When trigonal Nb6Mg3O11 (#164) is calculated with DFT (PBEsol), the volume per atom is 11.7 Å^3/atom. Measurements on Nb6Mg3O11 (P-3m1) find a volume of 11.80 Å³/atom (diffraction). We ran r2SCAN+rVV10 shifted to the HSE06 gap on monoclinic MgN2I2 (#12) and found that its optical absorption edge at 1 μm⁻¹ (direct transitions only) is 5.11 eV, its calculated optical absorption onset relative to E_g is 0.55 eV, its optical absorption edge at 10 μm⁻¹ (direct transitions only) is 5.61 eV, its 589 nm absorption coefficient due to k-conserving transitions is 0.00 per μm and its ideal solar cell efficiency for a 0.5 μm thick absorber with direct absorption only is 0.0 %. We ran r2SCAN+U on BaPu2O4 (Fd-3m) and found that its Pu-site μ_spin magnitude (incl. SOC) is 4.26 μ_B and its total spin magnetic moment with spin-orbit coupling is 9.71 μB per formula unit. When trigonal PaCd2Cs3O6 (#164) is calculated with r2SCAN meta-GGA, the E_form is -2.04 eV atom⁻¹. We ran BEEF-vdW on orthorhombic InCdBa2 (#71) and found that its N(E) within ~0.4 eV of E_F is 0.748 states/eV per atom. When stannite ZnCu2SiTe4 (#121) is calculated with r2SCAN meta-GGA, the fixed-lattice dE_CBM/dT at 300 K is -0.15 meV/K, the zero-point renormalization of the conduction band minimum at fixed lattice parameters is -17 meV and the conduction band edge shift at 300 K (fixed lattice) is -53 meV. We ran r2SCAN meta-GGA on orthorhombic FeCa3N3 (#63) and found that its K/G is 1.88, its v_l is 6.87 km/s, its shear-wave speed c_s is 3.83 km/s, its Debye velocity is 4.26 km/s, its Debye temperature (Θ_D) is 512 K and its theoretical minimum κ_L is 1.3 W/m-K. When hexagonal Au5La (#191) is calculated with r2SCAN meta-GGA, the real part of the relative permittivity at 633 nm is -5.2 and the imaginary dielectric function ε_2(633 nm) is 11. When triclinic C13H10CrO5 (#2) is calculated with r2SCAN+rVV10, the electric field gradient V_zz at Cr is 3.38 ×10²¹ V/m², the η of the EFG at Cr is 0.31, the abs(C_Q) for Cr is 12.2 MHz and the highest zero-field quadrupole resonance frequency of the Cr nuclei is 6.22 MHz. When rhombohedral AlBiSe3 (#160) is calculated with HSE06+D3(BJ), the electron effective mass m* is 0.26 m₀. We ran r2SCAN meta-GGA on tetragonal PdCoLaGe2 (#119) and found that its plasma frequency is 3.15 eV, its v_F,rms is 4.31 ×10⁵ m/s, its electrical resistivity times electron MFP is 22.3 ×10⁻¹⁶ Ω m², its lowest plasma frequency ω_p is 2.66 eV, its ω_p,max is 3.94 eV and its ρλ product along the best axis is 14.7 ×10⁻¹⁶ Ω m². We ran r2SCAN meta-GGA on tetragonal GaNi4Mn3 (#139) and found that its lightness in the CIE L*a*b* color space is 74, its a* is -1, its b* coordinate in CIELAB colour space is 5 and its C*_ab is 6.